First-principles data

- GaZn5Ca2 (space group No. 63): r2SCAN meta-GGA E_above_hull 34 meV/atom, atomization energy per atom 2.12 eV per atom, D(EF) 0.48 per eV per atom, unrenormalised electronic heat capacity coefficient 9.12 mJ/(mol K²), volumetric mass density 5.09 g/cm3
- PdNi2Al (space group P4/mmm): PBEsol+DMFT electronic specific-heat coefficient γ 21.648 mJ/(mol K²)
- BaNi2As2O8 (space group No. 148): r²SCAN+U phonon contribution to the entropy (T = 50 K) 21 J/(mol K), phonon contribution to the entropy (T = 100 K) 72 J/(mol K), phonon contribution to the entropy (T = 200 K) 176 J/(mol K), phonon contribution to the entropy (T = 298 K) 263 J/(mol K), phonon contribution to the entropy (T = 600 K) 454 J/(mol K), phonon contribution to the entropy (T = 1000 K) 610 J/(mol K)
- Sc3Bi (space group I4/mmm): r2SCAN meta-GGA E_above_hull 85 meV/atom, atomization energy per atom 4.00 eV per atom, D(EF) 0.54 per eV per atom, unrenormalised electronic heat capacity coefficient 5.12 mJ/(mol K²), volumetric mass density 5.95 g/cm3, spin-orbit-corrected formation energy per atom -0.381 eV per atom
- PtV3N (space group No. 221): r2SCAN meta-GGA E_above_hull 0.0 meV/atom, atomization energy per atom 5.83 eV per atom, D(EF) 0.37 per eV per atom, unrenormalised electronic heat capacity coefficient 4.40 mJ/(mol K²), volumetric mass density 9.82 g/cm3, spin-orbit-corrected formation energy per atom -0.928 eV per atom
- AlZr3N5 (space group C2/m): PET-MAD, harmonic, at constant volume, on a structure that the potential relaxed and DFT didn't MLIP harmonic CV(298 K) 162.9 J/(mol K)
- Cu2NaK2Br6 (space group No. 12): r²SCAN+U+rVV10 E_above_hull 75 meV/atom, D(EF) 0.26 per eV per atom, unrenormalised electronic heat capacity coefficient 6.7 mJ/(mol K²), volumetric mass density 3.55 g/cm3
- Mo5Ta7 (space group No. 65): r2SCAN meta-GGA E_above_hull 59 meV/atom, atomization energy per atom 7.11 eV per atom, D(EF) 0.77 per eV per atom, unrenormalised electronic heat capacity coefficient 21.7 mJ/(mol K²), volumetric mass density 14.29 g/cm3, spin-orbit-corrected formation energy per atom -0.126 eV per atom
- Al3Ni4Zr (space group No. 166): r2SCAN meta-GGA E_above_hull 65 meV/atom, atomization energy per atom 4.98 eV per atom, D(EF) 0.57 per eV per atom, unrenormalised electronic heat capacity coefficient 10.72 mJ/(mol K²), volumetric mass density 6.41 g/cm3
- Cs3Rb2UO6 (space group C2/m): r2SCAN meta-GGA E_above_hull 47 meV/atom, atomization energy per atom 4.32 eV per atom, D(EF) 0.24 per eV per atom, unrenormalised electronic heat capacity coefficient 6.8 mJ/(mol K²), volumetric mass density 5.57 g/cm3, spin-orbit-corrected formation energy per atom -2.197 eV per atom
- Co10CuNi (space group Cm): PBEsol+DMFT electronic specific-heat coefficient γ 216.4 mJ/(mol K²)
- Pd9Ta2Zr (space group No. 139): r2SCAN meta-GGA E_above_hull 14 meV/atom, atomization energy per atom 5.46 eV per atom, D(EF) 0.31 per eV per atom, unrenormalised electronic heat capacity coefficient 8.9 mJ/(mol K²), volumetric mass density 12.6 g/cm3, spin-orbit-corrected formation energy per atom -0.589 eV per atom
- Sr9Sb3N2 (space group No. 164): r²SCAN+rVV10 E_above_hull 56 meV/atom, atomization energy per atom 3.55 eV per atom, D(EF) 0.19 per eV per atom, unrenormalised electronic heat capacity coefficient 6.2 mJ/(mol K²), volumetric mass density 4.62 g/cm3, spin-orbit-corrected formation energy per atom -1.012 eV per atom
- Co3Sc2Si(10-10) slab (space group No. 194), film thickness 4.3 Å: PBEsol+DMFT electronic specific-heat coefficient γ 37.332 mJ/(mol K²)
- InRhLi2 (space group No. 216): r2SCAN meta-GGA Cv(50 K) 23.6 J/(mol K), Cv(100 K) 49.6 J/(mol K), Cv(200 K) 78.4 J/(mol K), Cv(298 K) 88.8 J/(mol K), Cv(600 K) 96.8 J/(mol K), Cv(1000 K) 98.8 J/(mol K)
- AlFe5 (space group No. 12): r2SCAN meta-GGA E_above_hull 0.0 meV/atom, atomization energy per atom 4.62 eV per atom, D(EF) 0.49 per eV per atom, unrenormalised electronic heat capacity coefficient 6.90 mJ/(mol K²), volumetric mass density 7.10 g/cm3
- alpha-PbO2-type SnO2 (space group No. 60): r²SCAN, quasi-harmonic to first order, at constant pressure, with the electrons' part, if any heat capacity at constant pressure at 300 K (r2SCAN) 55.5 J/(mol K); vs expt.: SnO2 (P42/mnm): heat capacity = 52.59 J/(mol K) (298.15 K, evaluated compilation)
- InAg2Ca6 (space group No. 71): r2SCAN meta-GGA E_above_hull 23 meV/atom, atomization energy per atom 2.59 eV per atom, D(EF) 0.65 per eV per atom, unrenormalised electronic heat capacity coefficient 13.77 mJ/(mol K²), volumetric mass density 3.35 g/cm3
- ReTiSeTe3 (space group No. 156), in the TiZrSeTe3 lattice: PBEsol+DMFT electronic specific-heat coefficient γ 7.074 mJ/(mol K²)
- Ru2NiLa2 (space group No. 71): r2SCAN meta-GGA E_above_hull 49 meV/atom, atomization energy per atom 5.21 eV per atom, D(EF) 0.70 per eV per atom, unrenormalised electronic heat capacity coefficient 8.25 mJ/(mol K²), volumetric mass density 8.50 g/cm3
- TaV2Se4S2 (space group P3m1): r²SCAN+rVV10 E_above_hull 34 meV/atom, atomization energy per atom 4.87 eV per atom, D(EF) 0.23 per eV per atom, unrenormalised electronic heat capacity coefficient 4.86 mJ/(mol K²), volumetric mass density 5.88 g/cm3, spin-orbit-corrected formation energy per atom -0.960 eV per atom
- BeMgSe2 (space group No. 122): PET-OMAD-S (machine-learned potential) wavenumber of the lowest-lying optical phonon at the Brillouin zone centre (negative if imaginary) 86.95 cm⁻¹, average linear CTE at 300 K 5.129 ppm/K, average Grüneisen parameter at 300 K 0.526, Cp(300 K) 86.72 J/(mol K), entropy S at T = 298.15 K 112.40 J/(mol K)
- Cu5Y4Ca (space group No. 123): r2SCAN meta-GGA E_above_hull 40 meV/atom, atomization energy per atom 3.98 eV per atom, D(EF) 0.58 per eV per atom, unrenormalised electronic heat capacity coefficient 13.7 mJ/(mol K²), volumetric mass density 5.63 g/cm3
- RuV2Ti (space group No. 216): r2SCAN meta-GGA E_above_hull 76 meV/atom, atomization energy per atom 5.42 eV per atom, D(EF) 0.73 per eV per atom, unrenormalised electronic heat capacity coefficient 6.92 mJ/(mol K²), volumetric mass density 7.36 g/cm3
- SbTe (space group No. 164): r²SCAN+rVV10 E_above_hull 2 meV/atom, atomization energy per atom 2.76 eV per atom, D(EF) 0.018 per eV per atom, unrenormalised electronic heat capacity coefficient 0.08 mJ/(mol K²), volumetric mass density 6.39 g/cm3, spin-orbit-corrected formation energy per atom -0.100 eV per atom
- Ga3Ti4 (space group No. 176): r2SCAN meta-GGA E_above_hull 130 meV/atom, atomization energy per atom 4.28 eV per atom, D(EF) 0.58 per eV per atom, unrenormalised electronic heat capacity coefficient 9.52 mJ/(mol K²), volumetric mass density 5.95 g/cm3
- Ti2O (space group No. 58), in the Zr2O lattice: PBEsol+DMFT electronic specific-heat coefficient γ 5.343 mJ/(mol K²)
- AuTiZr (space group No. 74), in the ZrTiIr lattice: PBEsol+DMFT electronic specific-heat coefficient γ 11.052 mJ/(mol K²)
- Ti4GeSiC2 (space group No. 187): PBEsol+DMFT electronic specific-heat coefficient γ 8.792 mJ/(mol K²)
- Li2SbBr6 (space group No. 58): r²SCAN+rVV10 E_above_hull 17 meV/atom, atomization energy per atom 2.71 eV per atom, D(EF) 0.19 per eV per atom, unrenormalised electronic heat capacity coefficient 4.14 mJ/(mol K²), volumetric mass density 4.21 g/cm3, spin-orbit-corrected formation energy per atom -1.045 eV per atom
- AlLa6Sb2 (space group No. 189): r²SCAN+rVV10 E_above_hull 22 meV/atom, atomization energy per atom 4.67 eV per atom, D(EF) 0.51 per eV per atom, unrenormalised electronic heat capacity coefficient 10.89 mJ/(mol K²), volumetric mass density 6.11 g/cm3, spin-orbit-corrected formation energy per atom -0.818 eV per atom
- RuNi3La2P4 (space group No. 115): r2SCAN meta-GGA E_above_hull 61 meV/atom, atomization energy per atom 5.21 eV per atom, D(EF) 0.32 per eV per atom, unrenormalised electronic heat capacity coefficient 7.6 mJ/(mol K²), volumetric mass density 7.15 g/cm3